Calculated properties

C16H18Cu3N2O18P4 (space group P-1)
functional: DFT-HSE06
largest magnitude of the magnetisation integrated over one Cu-centred atomic sphere: 0.78 μB

BaCo2(AsO4)2 (space group R-3, rhombohedral)
functional: DFT-HSE06
largest magnitude of the magnetisation integrated over one Co-centred atomic sphere: 2.63 μB
experiment: ordered moment 2.5 μB (single crystal, for Co, 1.8 K, VSM)